Computed values

compound & symmetry & system & method & remark & result & experimental value \\
\hline
Ta$_{5}$V (100) surface & Cmmm, No. 65 & - & DFT (PBEsol) & - & work function φ 4.8 eV & - \\
ZnTaO$_{3}$ & P$\bar{1}$, No. 2 & - & DFT (r2SCAN) & - & B$_{0}$ 161 GPa & - \\
α-MoO$_{3}$ & Pnma, No. 62 & geometry optimized at the r²SCAN+rVV10 level & an optimally tuned hybrid with spin-orbit coupling & - & calculated band gap 3.6 eV & band gap = 3.0 eV (orthorhombic layered) \\
K$_{3}$AgU$_{3}$S$_{8}$ & R$\bar{3}$m, No. 166 & - & r²SCAN+rVV10 & - & N$_{V}$ (300 K) 4.4e+20 cm^-3; energy separation to the next valence band of the same spin 0.00 eV; separation of the valence-band edges of the two spin channels 0.58 eV & - \\
DyBi$_{2}$O$_{4}$I & P4/mmm, No. 123 & - & DFT (r2SCAN) & - & average Dy vibrational frequency ω$_{av}$ 125 cm-1; average Bi vibrational frequency ω$_{av}$ 112 cm-1; average O vibrational frequency ω$_{av}$ 384 cm-1; average I vibrational frequency ω$_{av}$ 73 cm-1 & - \\
MgZn$_{7}$O$_{8}$ & P3m1, No. 156 & Li substituting for Zn (Li$_{\mathrm{Zn}}$), growth environment in which the defect forms most readily, lattice site 1b (1/3, 2/3, 0.5) & r²SCAN with HSE06 band edges & further charges may be stable & defect formation energy at mid-gap 0.77 eV & - \\
C$_{9}$H$_{13}$Cl$_{2}$N$_{3}$O & P$\bar{1}$, No. 2 & - & r²SCAN+rVV10 & - & N 2p PDOS per atom integrated over occupied states 3.5; centroid of the occupied N 2p PDOS (E$_{VBM}$ = 0) -7.15 eV; Cl 3p PDOS per atom integrated over occupied states 5.7; centroid of the occupied Cl 3p PDOS (E$_{VBM}$ = 0) -1.25 eV & - \\
wurtzite BN & - & -1.2% [1$\bar{1}$00] uniaxial strain & DFT (PBEsol) & - & strain energy 2.539 meV/atom; axial stress under uniaxial loading (tensile positive) -11.41 GPa & - \\
Ca$_{3}$Rh$_{2}$Sb$_{3}$ & Cmcm, No. 63 & - & DFT (r2SCAN) & - & d$_{NN}$(Rh–Sb) 2.61 angstrom; d$_{NN}$(Ca–Rh) 3.18 angstrom; d$_{NN}$(Ca–Sb) 3.18 angstrom & - \\
hexagonal YSi$_{2}$ (10$\bar{1}$0)/orthorhombic Sc$_{2}$Te$_{3}$ (001) interface & - & - & r²SCAN+rVV10 with HSE06 band edges & this method failed a lab check: a barrier's change between two metals on one substrate & n-type Schottky barrier height 0.397 eV; p-type Schottky barrier height -0.0685 eV & - \\
NS$_{2}$O & P$\bar{1}$, No. 2 & - & r²SCAN+D3(BJ) & - & unit cell dimension b 7.754 angstrom; c-axis lattice parameter 10.27 angstrom; D$_{calc}$ 2.123 g cm⁻³; ⟨d$_{NN}$⟩ 1.535 angstrom & - \\
MnTeO$_{3}$ & Pnma, No. 62 & - & r²SCAN+U & - & average on-site harmonic force constant for manganese 106 N/m; average on-site harmonic force constant for tellurium 448 N/m; average on-site harmonic force constant for oxygen 176 N/m & - \\
Sr$_{2}$BiTaO$_{6}$ & C2/m, No. 12 & - & DFT (r2SCAN) & - & d$_{NN}$(Ta–O) 1.99 angstrom; d$_{NN}$(Bi–O) 2.33 angstrom; d$_{NN}$(Sr–O) 2.49 angstrom & - \\
Mg$_{2}$Pt$_{9}$Au & P4/mmm, No. 123 & - & PET-OMat-S (machine-learned potential) & - & B$_{0}$ 189 GPa & - \\
Ag2MnPuO6 & P-1 & - & r²SCAN+U & - & E_above_hull 175 meV/atom; D$_{calc}$ 8.24 g cm⁻³ & - \\
NdPdSb$_{2}$ & P4/nmm, No. 129 & - & DFT (r2SCAN) & - & N(E$_{F}$) 0.61 per eV per atom & - \\
TiTaMo$_{4}$ (103) surface & P4/mmm, No. 123 & - & DFT (r2SCAN) & - & work function φ 4.6 eV & - \\
Sn$_{3}$SeTe$_{2}$ & P$\bar{3}$m1, No. 164 & - & DFT (PBEsol) & - & volume per atom 29 A^3/atom & - \\
InTiIrO$_{6}$ & P4$_{2}$nm, No. 102 & - & DFT (r2SCAN) & - & m$_{h}$* (ab plane) 11 m₀; hole effective mass along c 1.8 m₀ & - \\
Li$_{3}$SrSiO$_{3}$N & P$\bar{1}$, No. 2 & - & DFT (r2SCAN) & - & calculated band gap 4.2 eV & - \\
BaSrSn$_{4}$ & P2/m, No. 10 & recoil-free γ-ray resonance absorption by tin-119 & DFT (r2SCAN) & - & mean isomer shift δ with respect to CaSnO$_{3}$ or SnO$_{2}$ 2.14 mm/s & - \\
Na$_{2}$Sr(CO$_{3}$)$_{2}$ & R$\bar{3}$, No. 148 & - & hybrid DFT (HSE06) & - & calculated lowest direct bandgap 6.56 eV; calculated electronic band gap E$_{g}$ with SOC included 6.14 eV & - \\
In3Ga4P3Sb4 & R3m & - & DFT (PBEsol) & - & formation energy from the elements -0.1 eV per atom & - \\
Zr5SSe8Te & P3m1 & - & DFT (LDA) & - & N(E) within ~0.4 eV of E$_{F}$ 0.199 states/eV per atom & - \\
Ba$_{5}$P$_{4}$ (100) surface & Pnma, No. 62 & 2 Ba termination above 2 Ba and P & r²SCAN+rVV10 & - & surface LUMO depth below the bulk conduction band minimum 0.36 eV; azimuthally averaged tensile surface stress 0.1 N/m & - \\
SrCuSn$_{2}$ & Cmcm, No. 63 & - & DFT (r2SCAN) & - & plasma frequency along the a axis 5.6 eV; plasma energy ħω_p in the b direction 2.4 eV; Drude plasma energy ħω_p in the c direction 5.5 eV & - \\
Ba$_{3}$SrMg$_{8}$ & P3m1, No. 156 & - & DFT (r2SCAN) & - & ε$_{2}$^inter(3 eV) 6.4; ε$_{2}$^inter(5 eV) 1.8 & - \\
ZrIrCoAl & F$\bar{4}$3m, No. 216 & - & mBEEF & - & volume per atom 15 A^3/atom & - \\
In$_{2}$NAs & P$\bar{4}$m2, No. 115 & -2.4% biaxial strain in (001), no Poisson relaxation & DFT (PBEsol) & - & N(E) within ~0.2 eV of E$_{F}$ 0.216 states/eV per atom; average v$_{F}$ 3.135 10⁵ m/s; strain energy 14.64 meV/atom; average in-plane normal stress (+ tensile, − compressive) -4.870 GPa & - \\
Y$_{3}$ZnGa$_{2}$ & I4/mmm, No. 139 & I4/mmm-type order, 67% pairs of dissimilar atoms & PET-MAD-S 1.6 (machine-learned potential) & - & B$_{0}$ 62 GPa & - \\
Fr$_{2}$Mn$_{3}$Cl$_{8}$ & C2/m, No. 12 & - & r²SCAN+U+rVV10 & - & formation energy from the elements -1.8 eV per atom & - \\
Hf$_{5}$S$_{2}$Se$_{6}$Te$_{2}$ & P3m1, No. 156 & - & r²SCAN+D3(BJ) & - & volume per atom 26 A^3/atom & - \\